Simulation summary

Crystal  Symmetry  Case  Functional  Remark  Result  measured
GaBP2  P-4m2  -  DFT (PBEsol)  -  lattice thermal conductivity at room temperature, averaged over x, y and z 78.64 W/(m K); κ_lat ⊥ c at room temperature 88.25 W/(m K); lattice thermal conductivity κ_L along c at room temperature 59.42 W/(m K); isotopically pure lattice thermal conductivity κ_pure at room temperature, averaged over x, y and z 86.02 W/(m K)  -
ThOTe  P4/nmm  temperature: 600, doping: 20  DFT (PBEsol)  -  n-type conductivity mass at 600 K and a doping level of 10²⁰ cm⁻³ 0.38 m_e; n-type Fermi surface complexity factor N_v*K* at 10²⁰ cm⁻³ and 600 K 1.7; transport effective mass of holes for p = 10²⁰ cm⁻³ at 600 K 0.43 m_e; Fermi surface complexity factor at 600 K for a hole concentration of 10²⁰ cm⁻³ 1.3; two-signed S(600 K) 1 μV K⁻¹  -
Ni2Ge  Pnma  -  r2SCAN meta-GGA  -  mass per unit volume 9.10 g/cm^3; signed distance to the hull of all other phases (positive above) 3 meV/atom; atomization energy per atom 4.65 eV atom⁻¹; electronic density of states at the Fermi level N(E_F) 0.51 per eV per atom  -
NaOH·2H2O  No. 25  -  r2SCAN+rVV10  -  calculated band gap 4.34 eV  -
TlLu(SO4)2  No. 147  -  r2SCAN meta-GGA  -  high-frequency relative permittivity 2.80  -
Na2SiO3  Cmc21  no spin  r2SCAN meta-GGA  -  E_form -2.56 eV atom⁻¹  Na2SiO3 (Cmc21): formation enthalpy = -1554.9 kJ/mol, or -2.6859 eV/atom (298 K)
LiCoTi2O6  No. 146  -  r2SCAN+rVV10  -  mass per unit volume 4.57 g/cm^3; signed distance to the hull of all other phases (positive above) 60 meV/atom; atomization energy per atom 6.04 eV atom⁻¹  -
CaAc2GeO6  No. 148  -  HSE06 hybrid DFT  -  net magnetization 0.00 μB per atom  -
Be2(HPO3)(H2PO2)2·H2O  No. 1  -  DFT (PBE)  -  net magnetization 0.00 μB per atom  -
Ca2CdAs2  Cmc21  -  HSE06 hybrid DFT  -  calculated smallest valence-to-conduction band separation at the same k-point 1.55 eV; mass per unit volume 4.43 g/cm^3; signed distance to the hull of all other phases (positive above) -55 meV/atom  band gap = 1.0 eV (UV/vis absorption)
CuCl  No. 173  -  r2SCAN meta-GGA  -  atomic volume 29.3 Å^3/atom  CuCl (P63mc): volume = 21.25 Å³/atom (diffraction)
CoNi2Pt  No. 123  -  r2SCAN meta-GGA  -  mass per unit volume 12.84 g/cm^3; atomization energy per atom 5.02 eV atom⁻¹; electronic density of states at the Fermi level N(E_F) 0.904 per eV per atom  -
ZrMn4As2  No. 136  -  r2SCAN meta-GGA  -  atomic volume 15.0 Å^3/atom  -
Pb(BF4)(PF6)  P1  -  r2SCAN+rVV10  -  mass per unit volume 4.59 g/cm^3; signed distance to the hull of all other phases (positive above) 15 meV/atom; atomization energy per atom 4.56 eV atom⁻¹  -
Zr2Ta2Os7Ga3  R-3m  -  r2SCAN meta-GGA  -  E_form -0.39 eV atom⁻¹  -
ordered Mg0.5Cd0.5Te  No. 115  -  DFT (PBEsol)  -  calculated band gap 1.45 eV  -
CaZnF4  No. 88  -  DD-r2SCANH with spin-orbit coupling  -  calculated band gap 11.16 eV  -
TaAl  No. 123  -  DFT-LDA  -  ρλ perpendicular to the c-axis 15.92 10⁻¹⁶ Ω m²; (ρλ)_c 9.268 10⁻¹⁶ Ω m²  -
merenskyite (PdTe2)  -  -  r2SCAN meta-GGA  without LO-TO splitting  highest optical phonon frequency at Γ 180 cm⁻¹  -
alpha-Mg  -  -  DFT (PBEsol)  -  mass per unit volume 1.794 g/cm^3; mean distance to the closest neighbouring atom 3.149 angstrom; unit cell dimension a 3.189 angstrom; cell length c 5.108 angstrom; Mg-site bond length averaged over the 12 nearest neighbours 3.169 angstrom  density = 1.74 g/cm³ (hex), a = 3.209, c = 5.211 Å (hP2, 298 K)
NaAsF6  No. 148  -  HSE06 hybrid DFT  -  E_form -2.51 eV atom⁻¹  -
YGeCl5  C2/m  (20-1) surface  r2SCAN+D4  perhaps lowered by a distortion  E_surf 0.15 J/m²  -
YInN2  No. 156  -  DFT (PBE)  doubtful  hole eff. mass (directional harmonic avg.) 1.713 m_e  -
LiZr3P4  I4/mmm  -  PBEsol with the coupling to phonons  -  Sommerfeld coefficient 6.19 mJ/(mol K²)  -
BaMg2Si2O7  No. 15  -  HSE06 hybrid DFT  -  calculated band gap 6.36 eV  -
Mg3In5Al4C4  No. 164  wavelength: 633, thickness: 10  r2SCAN+rVV10, for the best-conducting or the mean polarisation  -  lowest plasmon energy ħω_p (highest-conductivity or averaged polarization) 15.26 eV  -
LiFePO4  R-3  +4.5% biaxial strain in the (0001) plane, other dimensions held  DFT (PBEsol)  not the ground state  net magnetization 0.00 μB per atom  unstrained LiFePO4 (orthorhombic olivine, Pnma): saturation moment per atom = 0.6286 μB (single crystal, in a saturating field, 5 K, pulsed-field magnetization)
Hg3MnSe4  No. 31  -  r2SCAN meta-GGA  -  net magnetization 0.00 μB per atom  -
FeGaO2F2  No. 109  -  r2SCAN+U  -  mass per unit volume 5.01 g/cm^3; signed distance to the hull of all other phases (positive above) 103 meV/atom  -
RuPo2  No. 216  -  r2SCAN+rVV10  -  mass per unit volume 10.64 g/cm^3; atomization energy per atom 3.81 eV atom⁻¹; electronic density of states at the Fermi level N(E_F) 0.868 per eV per atom  -
alpha-Sn  No. 227  +2.4% biaxial strain in the (111) plane  r2SCAN+rVV10  -  electronic DOS in a window of about ±0.2 eV centered on the Fermi energy 0.052 states/eV per atom; strain-induced change in total energy 11.03 meV/atom; mean in-plane stress (negative in compression) 2.004 GPa  -
MgAlO(OH)3  No. 6  -  r2SCAN+rVV10  -  atomic volume 7.2 Å^3/atom  -